Simulation summary

low clinoenstatite MgSiO3 was studied in derived from a search for surface states (r²SCAN) (remark: may differ on a face or cut of like energy), where its share of the crystal's semilocal gap that the face keeps equals 86 %. ordered W0.25Mo0.75N (Cmm2) was studied in PET-OMat-S (machine-learned potential), where its volume equals 10.2 Å³/atom. Within DFT-r2SCAN, BaSi2 (P4332) (remark: without LO-TO splitting) is found to have a highest zone-center phonon of 351 cm-1. When BaSi2 (orthorhombic, Pnma) is measured, the highest zone-centre phonon is 486 cm⁻¹ (film, Raman microscopy). LaMn6GaGe5 (Amm2) was studied in DFT-r2SCAN, where its states at the Fermi level per eV per atom of its element (La 5d) equals 0.40, its states at the Fermi level per eV per atom of its element (La 4f) equals 0.056, its states at the Fermi level per eV per atom of its element (Mn 3d) equals 0.43, its states at the Fermi level per eV per atom of its element (Ga 4s) equals 0.040, its states at the Fermi level per eV per atom of its element (Ga 4p) equals 0.14 and its states at the Fermi level per eV per atom of its element (Ge 4s) equals 0.020. Within PBE0, a hydrogen interstitial next to a hydrogen interstitial in α-quartz GeO2 (P3121) is found to have a binding energy (positive if they attract) (H_i(+1) + H_i(+1) → H_i–H_i(+2)) of -0.61 eV. CaPbTe2 (R-3m) was studied in r²SCAN+rVV10, where its formation energy equals -1.18 eV/atom. Within r²SCAN + SOC, holes in PdSb2F12 (P-1) (remark: The undoped crystal's own electrons and holes change the coefficient by 10 μV/K or more up to 10¹⁹ per cm³ at 600 K and up to 10²⁰ at 900 K, and the second set's often at heavier doping and lower temperature too. Those values, of which some even have their sign reversed, hang on the gap, and on giving electrons and holes the same relaxation time. r2SCAN usually makes a gap too narrow. HSE06 gives these bands a gap of 2.87 eV; The holes are so heavy that they may hop rather than move in bands, which the calculation assumes) is found to have a highest power factor over relaxation time (300 K) of 4.1 ×10¹⁰ W/(m K² s), a highest power factor over relaxation time (600 K) of 2.6 ×10¹⁰ W/(m K² s) and a highest power factor over relaxation time (900 K) of 1.8 ×10¹⁰ W/(m K² s). Electron transport in Sn7Ti3O20 (Cmmm) was studied in r²SCAN + SOC, where its Seebeck coefficient at 900 K (doping 1e+18 per cm³) equals -720 μV/K, its Seebeck coefficient at 900 K (doping 1e+19 per cm³) equals -522 μV/K, its Seebeck coefficient at 900 K (doping 1e+20 per cm³) equals -325 μV/K and its Seebeck coefficient at 900 K (doping 1e+21 per cm³) equals -139 μV/K.